Simulation summary

HSE run on FePdPt2 [P4/mmm], uniaxial [110] strain of +1.5% finished: volume per atom = 14.7 Å³ per atom
r²SCAN run on LaCuOS [P4/nmm] finished: volume per atom = 16.9 Å³ per atom [measured: volume = 17.00 Å³/atom (diffraction)]
r2SCAN+rVV10 run on ZnInSbSe [R3m] finished: volume per atom = 28.9 Å³ per atom
r²SCAN run on WMnCo2 [Cmcm] finished: volume per atom = 12.8 Å³ per atom
r²SCAN run on ZnAlPTe [R3m] finished: volume per atom = 24.1 Å³ per atom
r²SCAN run on AcCo2Al9 [P6/mmm] finished: volume per atom = 17.4 Å³ per atom
r²SCAN run on β-quartz GeO2 finished: volume per atom = 16.4 Å³ per atom [measured: GeO2 (P42/mnm): volume = 9.26 Å³/atom (diffraction)]
r2SCAN+rVV10 run on C19H14NOPS [P-1] finished: volume per atom = 10.6 Å³ per atom
r2SCAN+rVV10 run on C18H14N8 [P21/c] finished: volume per atom = 9.7 Å³ per atom
r²SCAN run on Pd5Al2Ge [Pbam] finished: volume per atom = 14.6 Å³ per atom
r²SCAN run on Lu3Ru2Ge3 [Cmcm] finished: volume per atom = 18.9 Å³ per atom
r²SCAN run on Y4CoPd11 [I4/mmm] finished: volume per atom = 17.1 Å³ per atom
r2SCAN+rVV10 run on Ca3Sb2F [Pnma] finished: volume per atom = 26.5 Å³ per atom
r²SCAN run on TaCoGe [F-43m] finished: volume per atom = 15.1 Å³ per atom
r²SCAN run on Mn3FeB2 [Fmm2] finished: volume per atom = 9.6 Å³ per atom
DFT-LDA run on TaMo2Si2C5 [P3m1] finished: volume per atom = 11.7 Å³ per atom
r2SCAN-L run on MgY3C [Pm-3m], uniaxial [110] strain of +1% finished: volume per atom = 24.7 Å³ per atom
r²SCAN run on TaV2C2 [R-3m] finished: volume per atom = 11.1 Å³ per atom
r2SCAN+rVV10 run on C12H18MoN4O4 [Cc] finished: volume per atom = 9.3 Å³ per atom
r²SCAN run on BaNi3O4 [Cmmm] finished: volume per atom = 14.6 Å³ per atom
r²SCAN run on La2Ni8As [Amm2] finished: volume per atom = 14.9 Å³ per atom
HSEsol run on Ba6PtTi5O18 [P3m1] finished: volume per atom = 12.9 Å³ per atom
PET-OMat-S (machine-learned potential) run on Ti3C2Si [P6_3/mmc] finished: volume per atom = 12.1 Å³ per atom [measured: volume = 12.06 Å³/atom (diffraction)]
r2SCAN+rVV10 run on Tl5InI6 [C2/m] finished: volume per atom = 41.8 Å³ per atom